First-principles data

## RbAuTe4 (C2/c)
r2SCAN+rVV10 results
average Bader volume per Rb atom: 30.0 Å^3
average Bader volume per Au atom: 29.1 Å^3
average Bader volume per Te atom: 39.8 Å^3

## MnPd (P4/mmm), +2% biaxial strain in the (001) plane
EV93 results
remark: not the ground state
total magnetic moment per atom: 2.23 μB/atom

## Ca3Zn2 (P42/mnm)
r2SCAN results
plasma frequency ωp: 2.33 eV
rms electron group velocity at EF: 3.30 ×10⁵ m/s
ρλ: 33.0 ×10⁻¹⁶ Ω m²
minimum plasma energy ħω_p: 2.06 eV
maximum plasma frequency: 2.79 eV
ρλ along the most favorable axis: 23.4 ×10⁻¹⁶ Ω m²

## Na8As2Te (Immm)
HSE06 results
computed electronic band gap: 0.97 eV

## Li3TaO4 (C2/m)
r2SCAN results
average electron effective mass: 1.10 mₑ

## scheelite-type NaTcO4
r2SCAN results
static dielectric constant: 7.5

## Cr3Si-type V3Ni, uniaxially strained by -3% along [111], zero transverse strain
r2SCAN results
density of states within about 0.2 eV of the Fermi energy: 1.333 states/eV per atom
energy difference ΔE with respect to the unstrained lattice: 12.24 meV atom⁻¹
longitudinal stress in uniaxial tension (+) or compression (−): -10.59 GPa

## MgAgScTe3 (Cm)
HSE03 results
bulk modulus B: 38 GPa

## Pd8AuP2 (C2/m)
r2SCAN results
Pd 4d partial density of states at the Fermi level per eV per Pd atom: 0.33
Au 5d partial density of states at the Fermi level per eV per Au atom: 0.19
P 3p partial density of states at the Fermi level per eV per P atom: 0.48

## FrK2Ga9 (I-4m2)
r2SCAN results
Bader partial charge averaged over Fr sites: 0.62 e
Bader partial charge averaged over K sites: 0.78 e
Bader partial charge averaged over Ga sites: -0.24 e

## Co5As (Cmmm)
PBEsol results
lowest q = 0 optical phonon frequency ν_opt (minus sign if imaginary): 115.0 cm^-1

## ZrMo2O8 (Pmn21), electrons
r2SCAN with spin–orbit coupling results
Seebeck coefficient (1e+18 cm⁻³ doping, 900 K): -652 μV K⁻¹
Seebeck coefficient (1e+19 cm⁻³ doping, 900 K): -454 μV K⁻¹
Seebeck coefficient (1e+20 cm⁻³ doping, 900 K): -262 μV K⁻¹
Seebeck coefficient (1e+21 cm⁻³ doping, 900 K): -108 μV K⁻¹

## Nb6NiRu5 (C2/m)
r2SCAN results
colour parameter L*: 82
a* coordinate in CIELAB color space: 1
CIE 1976 b* coordinate: 1
C*ab: 1

## Sr2InSbO6 (Fm-3m)
r2SCAN results
average Bader volume per Sr atom: 16.9 Å^3
average Bader volume per In atom: 10.4 Å^3
average Bader volume per Sb atom: 8.3 Å^3
average Bader volume per O atom: 13.8 Å^3

## SbI5Cl6 (P-1)
r2SCAN with spin–orbit coupling results
SOC-induced valence-band spin splitting: 0.00 meV
α (VB spin splitting): 0.00 eV Å
SOC-induced conduction-band spin splitting: 0.00 meV
linear spin-splitting coefficient of the conduction band: 0.00 eV Å

## Sc2PdRh (P4/mmm)
PBEsol results
bulk resistivity at room temperature: 9.1 μΩ cm

## ZrP2O7 (Pnnm), Sc on Zr's site
r2SCAN with HSE06 band edges results
remark: further charges may be stable; The perfect crystal gains by a distortion that a defect or a carrier set off in another calculation, so it is probably unstable at 0 K, and these numbers are for the undistorted form
ε(0/−) − Ev: 1.71 eV
Ec − ε(0/−): 4.36 eV

## MgHg3S4 (P-43m), H_i
DD-RSH-CAM results
ε(+/0) − Ev: 1.71 eV
Ec − ε(+/0): 0.00 eV

## Ag3Sb4F24 (I-43d)
r2SCAN results
remark: has imaginary modes; without LO-TO splitting
highest Γ-point phonon frequency: 654 cm^-1

## Ba2Mg2CuP3 (P63/mmc)
r2SCAN results
mean force-constant self-term for Ba: 71 N/m
mean force-constant self-term for Mg: 94 N/m
mean force-constant self-term for Cu: 50 N/m
mean force-constant self-term for P: 102 N/m

## La3GaO6 (Cmc21), Vac_O, 8b (0.16, 0.01, 0.27)
r2SCAN with HSE06 band edges results
remark: further charges may be stable
unpaired electron number in the q = +2 state: 0.00
unpaired electron number in the q = +1 state: 1
unpaired electron number in the q = 0 state: 0.00

## Ta2V2CN (Pm)
PET-OMAD-S (machine-learned potential) results
ΔHf: -0.79 eV per atom

## PbMnO(BO3) (Pnma)
r2SCAN results
atomic volume: 12.4 Å³ per atom
observed: volume 12.30 Å³/atom (299 K, diffraction)

## Y4ScZn (P4/mmm)
r2SCAN results
maximum spin moment within an atomic sphere: 0.71 μ_B